TiMoRuPt (#47)
functional: r²SCAN
ΔEf: -0.43 eV atom⁻¹

TaVRh (#38)
functional: r²SCAN
ΔEf: -0.38 eV atom⁻¹

La5Sb3 (P63/mcm)
functional: r2SCAN+rVV10
ΔEf: -1.19 eV atom⁻¹
experimental value: formation enthalpy = -1.106 eV/atom (300 K, direct-reaction isoperibol calorimetry)

Sr2Ni4InAs3 (P-4m2)
functional: r²SCAN
ΔEf: -0.60 eV atom⁻¹

Ba3PbV4O14 (P-1)
functional: r²SCAN
ΔEf: -2.84 eV atom⁻¹

V4SiC2 (#63)
functional: r²SCAN
ΔEf: -0.61 eV atom⁻¹

AgCu2SnTe4 (#121)
functional: r2SCAN+rVV10
ΔEf: -0.13 eV atom⁻¹

ZrAs2O5 (#2)
functional: r2SCAN+rVV10
ΔEf: -2.19 eV atom⁻¹

NbVRuC (#164)
functional: GGA-PBEsol
ΔEf: -0.35 eV atom⁻¹

Ta2Fe3Cu (P63/mmc)
functional: r²SCAN
ΔEf: -0.04 eV atom⁻¹

Au2Sn (Fm-3m)
functional: HSE06
ΔEf: 0.03 eV atom⁻¹

YMo2B6 (#191)
functional: GGA-PBEsol
ΔEf: -0.47 eV atom⁻¹

CsCu2F5 (#14)
functional: r2SCAN+U
ΔEf: -2.20 eV atom⁻¹

Co2ZrAl (Fm-3m)
functional: r²SCAN
ΔEf: -0.52 eV atom⁻¹

Ti2MnN (#194)
functional: r²SCAN
ΔEf: -1.04 eV atom⁻¹

Hf4InC3 (#194)
functional: GGA-PBEsol
ΔEf: -0.93 eV atom⁻¹

Ca4Pd2Ag5 (#10)
functional: r²SCAN
ΔEf: -0.38 eV atom⁻¹

La4FeSi (P-1)
functional: r²SCAN
ΔEf: -0.20 eV atom⁻¹

SrAu3Al2 (#63)
functional: r²SCAN
ΔEf: -0.70 eV atom⁻¹

BiIrO4 (#15)
functional: r²SCAN
ΔEf: -1.03 eV atom⁻¹

SrWON2 (#1)
functional: r²SCAN
ΔEf: -1.60 eV atom⁻¹

Hf3RuZn2 (P4/mmm)
functional: GGA-PBEsol
ΔEf: -0.39 eV atom⁻¹

Ta2MoIr8Ni (P3m1)
functional: GGA-PBEsol
ΔEf: -0.08 eV atom⁻¹

La2Rh3CuGe4 (#115)
functional: r²SCAN
ΔEf: -0.81 eV atom⁻¹

Cu2GeO2 (#15)
functional: HSE06
remark: doubtful: it includes the strain energy of another functional's geometry
ΔEf: -0.74 eV atom⁻¹

Mg2Pb2S2TeSe (#6)
functional: SCAN
remark: doubtful: it includes the strain energy of another functional's geometry
ΔEf: -0.90 eV atom⁻¹

Ca2HfZrSbP3 (Pm)
functional: GGA-PBEsol
ΔEf: -1.14 eV atom⁻¹

NbF5 (#12)
functional: PET-OMat (a learned potential that was trained on PBE), at its own relaxed structure and not DFT's
ΔEf: -2.98 eV atom⁻¹
experimental value: formation enthalpy = -1813.8 kJ/mol (298 K)

MgZn3S2Se2 (#25)
functional: r²SCAN
ΔEf: -1.07 eV atom⁻¹

BaPdSn2 (#166)
functional: r²SCAN
ΔEf: -0.74 eV atom⁻¹

Sr2NiP2 (#12)
functional: r²SCAN
ΔEf: -1.04 eV atom⁻¹

Ag2BiAsS4 (Imma)
functional: r²SCAN
ΔEf: -0.16 eV atom⁻¹